First-principles data

r2SCAN meta-GGA gives Ca$_3$Al$_2$Ge$_2$ (Immm) (remark: metallic, and in good metals electrons carry most of the heat) an electronic thermal conductivity by Wiedemann Franz at 300 K of 15 W/(m K), a bulk over shear modulus of 1.35, a longitudinal sound speed of 5.75 km/s, a transverse sound speed of 3.51 km/s, a mean sound speed of 3.87 km/s, a Debye temperature of 396 K and a minimum lattice thermal conductivity of 0.84 W/(m K).
PBEsol+DMFT gives Ba$_2$IrRhAs$_2$F$_2$ (P-4m2) a largest lasting moment of a d shell in the paramagnet of 0.122 μB, a largest instantaneous moment of a d shell of 1.094 μB and a mass enhancement of the quasiparticles of 1.042.
r2SCAN+rVV10 predicts that LiBeSb (R3m) has a volume of 16.8 Å³/atom. In the lab, LiBeSb (P63mc) shows a volume of 16.78 Å³/atom (diffraction).
rVV10 predicts that NbCo$_2$Fe (P4/mmm) (remark: not the ground state; without LO-TO splitting) has a top optical phonon of 267 cm-1.